Computed values

1. triclinic iron protactinium vanadium oxide FePaV2O6 [P1]: HSE06 calculated energy band gap 1.79 eV
2. orthorhombic intermetallic Ni5In3 [Cmmm]: HSEsol calculated energy band gap 0.00 eV
3. monoclinic calcium ruthenium nitride Ca2RuN2 [C2/m]: HSE06 calculated energy band gap 0.00 eV
4. NiAsS [P21/c]: HSE06 calculated energy band gap 0.00 eV
5. orthorhombic N [Cmcm], -1.5% uniaxial strain along [010]: HSE06+D3 calculated energy band gap 9.50 eV [experiment: N2 (Pa-3): optical gap = 8.5 eV (film, 6 K, VUV absorption)]
6. monoclinic yttrium aluminum nitride Y2AlN3 [C2/m]: HSE06 calculated energy band gap 1.60 eV
7. monoclinic Pb4O(PO4)2 [P21/c]: HSE06 calculated energy band gap 4.41 eV
8. tetragonal cesium silver iodide Cs3Ag2I7 [I4/mmm]: HSE06 calculated energy band gap 0.00 eV